Computed values

Sr2PtP in P21/m, No. 11
functional: r2SCAN+rVV10
ε2^inter(3 eV): 7.7
ε2^inter(5 eV): 5.4

TlYP2Se6 in P21, No. 4
functional: DFT (r2SCAN)
bulk modulus: 24 GPa

GaSiSe3 in P-31m, No. 162
functional: r2SCAN+rVV10
energy above the convex hull: 58 meV/atom
cohesion energy: 3.71 eV per atom
ρ_calc: 4.82 g cm⁻³

rhombohedral GeTe, Cu_i
functional: r2SCAN+rVV10 with HSE06 band edges
E(+1/0) - E_VBM: 0.72 eV
E_CBM - E(+1/0): 0.00 eV

KLiSe2O7 in P-1, No. 2
functional: DD-r2SCANH with spin-orbit coupling
theoretical electronic band gap: 7.91 eV

Fe2Pd8Pt in C2/m, No. 12
functional: MACE-MPA-0 (machine-learned potential)
E_form: -0.09 eV per atom

CuNiTe4 in C2/m, No. 12
functional: DFT (r2SCAN)
per-atom electron population of the occupied Cu(3d) states: 9.7
occupied Cu 3d band centre relative to EF: -3.35 eV
per-atom electron population of the occupied Ni(3d) states: 8.8
occupied Ni 3d band centre relative to EF: -2.45 eV
per-atom electron population of the occupied Te(5s) states: 1.9
occupied Te 5s band centre relative to EF: -11.67 eV

V6Mo3Al2Zn in Immm, No. 71
functional: hybrid DFT (HSE06)
cell volume per atom: 13.9 Å^3/atom

Na2HfGe2O7 in P-1, No. 2
functional: DFT (r2SCAN)
per-atom electron population of the occupied Hf(5d) states: 1.7
DOS-weighted average of E − E_VBM over occupied Hf 5d states: -2.88 eV
per-atom electron population of the occupied Ge(4s) states: 0.5
DOS-weighted average of E − E_VBM over occupied Ge 4s states: -6.75 eV
per-atom electron population of the occupied Ge(4p) states: 1.0
DOS-weighted average of E − E_VBM over occupied Ge 4p states: -3.72 eV

NaBiF6 in R-3, No. 148
functional: DFT (r2SCAN)
electron Fröhlich coupling constant: 5.38
electron polaron binding energy: 220 meV
electron polaron mass: 6.2 mₑ
effective LO phonon energy ħω_LO: 38 meV

CaPt3O6 in Cmmm, No. 65, Cl_O, lattice site 8p, (x, y, z) = (0.21, 0.37, 0)
functional: DD-RSH-CAM
E(+1/0) - E_VBM: 0.63 eV
E_CBM - E(+1/0): 0.60 eV

NaYbSiO4 in Pnma
functional: DFT (r2SCAN)
pressure derivative of the band gap: 12.6 meV/GPa
theoretical bandgap volume deformation potential αV: -1.38 eV
theoretical direct-gap volume deformation potential aV: -1.38 eV
fractional change in magnetic moment per fractional change in volume: 0.01
bulk modulus (K): 110 GPa

Ag2BeSiS4 in I-4, No. 82
functional: DFT (r2SCAN)
Kurtz–Perry effective second-harmonic generation coefficient dKP: 7.84 pm/V
d_max for E(2ω) ∥ E(ω): 10.7 pm/V
Miller's rule coefficient Δ: 0.068 pm/V

YSc2Ru in Immm
functional: DFT (r2SCAN)
ε2^inter(3 eV): 13
ε2^inter(5 eV): 6.6

SrNb3O7N in Cm, No. 8
functional: DFT (r2SCAN)
conduction-band effective mass: 2.00 mₑ

CsRbSnTeS2 in C2/m, No. 12
functional: r2SCAN+rVV10
phonon cut-off frequency ν_max: 395 1/cm
highest LO phonon frequency at Γ: 395 1/cm
average phonon frequency ⟨ω⟩: 123 1/cm
Debye temperature from the first moment of the phonon density of states: 236 K
widest gap in the phonon density of states: 51 1/cm
phonon zero-point energy EZP: 22.9 meV/atom

cubic PbS(100) on top of cubic Cu3TaTe4(100)
functional: r2SCAN+rVV10 with HSE06 band edges
valence band step from Cu3TaTe4 to PbS: 0.20 eV

LiAlB14 in Imma, No. 74, electron transport
functional: r2SCAN with spin–orbit coupling
Seebeck coefficient S at T = 600 K and doping concentration 1e+18 cm⁻³: -546 μV K⁻¹
Seebeck coefficient S at T = 600 K and doping concentration 1e+19 cm⁻³: -349 μV K⁻¹
Seebeck coefficient S at T = 600 K and doping concentration 1e+20 cm⁻³: -164 μV K⁻¹
Seebeck coefficient S at T = 600 K and doping concentration 1e+21 cm⁻³: -45 μV K⁻¹

ordered Cd0.25Zn0.75Te0.25Se0.75 in Pm, No. 6
functional: hybrid DFT (HSE06)
lowest zone-center optical phonon frequency (negative if imaginary): 47.20 1/cm

La2V2N5 in C2/m, No. 12
functional: DFT (r2SCAN)
Fermi-level density of states: 0.31 per eV per atom

CaMg2 in Fd-3m, No. 227
functional: DFT (r2SCAN)
reflectance at 450 nm: 55 %
reflectance at 550 nm: 82 %
reflectance at 633 nm: 87 %
reflectance at 650 nm: 87 %

Zr2V3Ni in R-3m, No. 166
functional: DFT (r2SCAN)
E_form: -0.12 eV per atom

GeTeSe in Immm, No. 71
functional: r2SCAN+rVV10
Ge 4s contribution to N(EF) in states per eV per Ge atom: 0.077
Ge 4p contribution to N(EF) in states per eV per Ge atom: 0.031
Te 5s contribution to N(EF) in states per eV per Te atom: 0.002
Te 5p contribution to N(EF) in states per eV per Te atom: 0.47
Se 4p contribution to N(EF) in states per eV per Se atom: 0.079

Sr2PdIrO6(100) surface in C2/m, No. 12, terminated by Sr over O
functional: DFT (r2SCAN)
remark: The ionisation energy lies outside the usual range, so it may be wrong
surface energy γ: 1.38 J m⁻²

Pb2HfS4 in Pbam, No. 55
functional: r2SCAN+rVV10
n-type DOS effective mass: 1.6 mₑ
electron effective density of states (Nc) at room temperature: 5.1e+19 cm⁻³
energy distance from the lowest conduction band to the next: 0.00 eV
valence-band hole effective mass: 0.34 mₑ
valence-band density-of-states effective mass: 0.36 mₑ
effective density of states at the valence band edge at room temperature: 5.4e+18 cm⁻³

amorphous Si92B8 oxynitride with 92% N
functional: r2SCAN+rVV10
remark: a learned potential made the glass
specific heat capacity in the harmonic approximation at 100 K: 0.157 J g⁻¹ K⁻¹
specific heat capacity in the harmonic approximation at 150 K: 0.307 J g⁻¹ K⁻¹
specific heat capacity in the harmonic approximation at 200 K: 0.451 J g⁻¹ K⁻¹
specific heat capacity in the harmonic approximation at 250 K: 0.579 J g⁻¹ K⁻¹
specific heat capacity in the harmonic approximation at room temperature: 0.690 J g⁻¹ K⁻¹
specific heat capacity in the harmonic approximation at 400 K: 0.857 J g⁻¹ K⁻¹

MgGeAs2 in I-42d, No. 122
functional: DD-RSH-CAM with spin-orbit coupling
theoretical electronic band gap: 1.69 eV

Ti3PdPt2Zn2Al in Amm2, No. 38
functional: DFT (r2SCAN)
mean Bader effective charge QB of Ti: 1.39 e
mean Bader effective charge QB of Pd: -1.65 e
mean Bader effective charge QB of Pt: -1.97 e
mean Bader effective charge QB of Zn: -0.06 e
mean Bader effective charge QB of Al: 1.53 e

Ni2Cu3Zn2 in P-1, No. 2
functional: DFT (r2SCAN)
resistivity × MFP, worst axis: 8.47 ×10⁻¹⁶ Ω m²

GeO2 in C2/m, No. 12
functional: DFT (PBEsol)
theoretical min. direct gap: 3.531 eV
observed: GeO2 (rutile, P42/mnm): band gap 4.68 eV (10 K, optical absorption)

amorphous La2Si2O7 on 3C-SiC
functional: r2SCAN with hybrid band edges
remark: a learned potential made the glass; this method failed its lab check
conduction-edge offset (La2Si2O7 relative to 3C-SiC): 3.373 eV
valence-edge offset (hole barrier): 1.16 eV

CuPd3O4 in Pmna, temperature: 300
functional: Boltzmann equation in PET-MAD, on a structure that the potential relaxed and DFT didn't
isotropic average of the lattice thermal conductivity κl at room temperature from MLP-based BTE calculations: 36.10 W/mK
highest principal lattice thermal conductivity at room temperature from the Peierls–Boltzmann equation with a machine-learned force field: 40.05 W/mK
smallest eigenvalue of κ_lat (ML potential, phonon BTE, T = 300 K): 30.93 W/mK
ratio of largest to smallest principal lattice thermal conductivity at room temperature from the phonon Boltzmann equation with a machine-learnt potential: 1.29
average lattice thermal conductivity without isotope scattering at room temperature from the Boltzmann transport equation with a machine-learned interatomic potential: 38.21 W/mK
average phonon linewidth-to-frequency ratio at room temperature from the Boltzmann transport equation with a machine-learned interatomic potential: 0.70 %